formula  symmetry  system  experiment  functional  result
Sr4BiI5  C2/m  substitutional Te on the Bi site (TeBi)  -  HSE  donor level (+/0) above E_v 1.88 eV; donor level (+/0) below E_c 0.11 eV
β-(AlxGa1−x)2O3 (x = 0.25)/β-Al1.5In0.25Ga0.25O3, strained to β-Al1.5In0.25Ga0.25O3 (010)  -  -  -  a dielectric-dependent hybrid + spin-orbit coupling  ΔE_c (β-Al1.5In0.25Ga0.25O3 relative to β-Al0.5Ga1.5O3) 0.442 eV; calculated band gap E_g of β-Al0.5Ga1.5O3 5.617 eV; calculated band gap E_g of β-Al1.5In0.25Ga0.25O3 6.358 eV
Ag2SiP2  I-42d  -  -  HSE06 + spin-orbit coupling  intrinsic thermopower at 300 K -201 μV/K; intrinsic thermopower at 600 K -142 μV/K; intrinsic thermopower at 900 K -123 μV/K
orthorhombic Sb2Se3  -  uniaxially strained by +1% along [001]  unstrained Sb2Se3 (Pnma): volume 27.09 Å³/atom (diffraction)  MACE-MPA-0+D3(BJ) (machine-learned potential)  mean atomic volume 27.5 Å3/atom
Hf4GaSi  I422  -  -  HSE  lowest ω_opt(Γ) (< 0 if imaginary) 94.33 cm-1
4H SiC(10-10)/Cs2P3(001) stack  -  -  -  r2SCAN+rVV10  work of separation 0.49 J m-2; minimum interfacial distance 3.16 Å; potential step due to the interface dipole 3.11 eV
cubic Y2O3  -  complex of substitutional Ca on the Y site and substitutional F on the O site (CaY–FO)  -  PBE0  E_b for Ca_Y^× + F_O^• → (Ca_Y-F_O)^• (energy cost of separating the pair) 0.30 eV; E_b for Ca_Y′ + F_O^• → (Ca_Y-F_O)^× (energy cost of separating the pair) 0.55 eV
La2(CN2)NCl  Cmmm  p-type carriers  -  r2SCAN + spin-orbit coupling  absolute Seebeck coefficient S(T = 300 K) at doping level N = 1e+18 cm⁻³ 572 μV/K; absolute Seebeck coefficient S(T = 300 K) at doping level N = 1e+19 cm⁻³ 376 μV/K; absolute Seebeck coefficient S(T = 300 K) at doping level N = 1e+20 cm⁻³ 193 μV/K; absolute Seebeck coefficient S(T = 300 K) at doping level N = 1e+21 cm⁻³ 46 μV/K
Ga–Te–Se glass (8 at.% Ga, 71 at.% Te and 21 at.% Se)  -  -  -  r2SCAN+rVV10  density 5.445 g/cc; elastic modulus 19.763 GPa; mean coordination number ⟨r⟩ 2.400; mean bond distance 2.700 Å
Sr4Fe3RuO12  P4/mmm  -  -  r²SCAN  μ_Ru -1.33 Bohr magnetons
BaAg2 (0001) surface  P6/mmm  a half-occupied layer of Ba termination above 2 Ag  -  r²SCAN  direction-averaged surface stress (tensile positive) 0.3 N/m
N3Cl  Cmc21  at 4 gigapascals  -  vdW-DF  m_e* 1.32 m_e
PtS  P42/m  -  PtS (P42/mmc): cohesive energy 4.83 eV per atom; PtS (cooperite, tetragonal, P42/mmc): density 10.04 g/cm³  r²SCAN  density 10.96 g/cc; energy relative to the most stable decomposition products 36 meV/atom; E_coh 4.83 eV/atom
TmMn2  P63/mmc  -  -  r²SCAN  total moment (4f moments not included) 0.00 μB per formula unit
SrAlSiH  P3m1  T/K = 300  -  r²SCAN  lattice thermal conductivity κ_L of an individual 100 nm crystallite along the a axis 7.3 W m-1 K-1; intragranular κ_lat along the b axis (grain size 100 nm) 7.3 W m-1 K-1; lattice thermal conductivity along the c axis within a single 100 nm grain 3.8 W m-1 K-1
HP-LaPdSn  -  -  -  r²SCAN  mean imaginary part of the interband dielectric function from 800 to 2500 nm 29